Simulation summary

1. InI [Cmcm, #63]: HSE06@PBE computed lowest direct bandgap 1.831 eV
2. B3 AlP, +2% biaxial strain in the (001) plane, other dimensions held: RPBE computed lowest direct bandgap 2.640 eV; vs lab value: unstrained AlP (F-43m): smallest direct gap 3.6 eV (298 K, at zone centre)
3. CdPbS2 [P-4m2], on the lattice of CdHgS2: HSE06@PBE computed lowest direct bandgap 1.729 eV
4. ordered Cd0.5Zn0.5Se [P-4m2, #115], -1% uniaxial strain along [001]: HSE06@PBE computed lowest direct bandgap 1.749 eV; vs lab value: unstrained Cd0.5Zn0.5Se (alloy, F-43m): band gap 2.1 eV (experimental value quoted from Adachi's 2009 compilation)